Calculated properties

## rutile titanium dioxide, (110)-oriented surface
HSE06, with the vacuum from r²SCAN+rVV10 results
surface ionisation energy by HSE06: 8.31 eV
surface electron affinity by HSE06 at the most stable face: 4.92 eV
measured: surface ionisation energy 8 eV ((110) face); TiO2 (rutile, P42/mnm): surface electron affinity 4 eV (single crystal, vacuum-reduced n-type, derived using Au work function 4.9 eV, Au Schottky barrier height)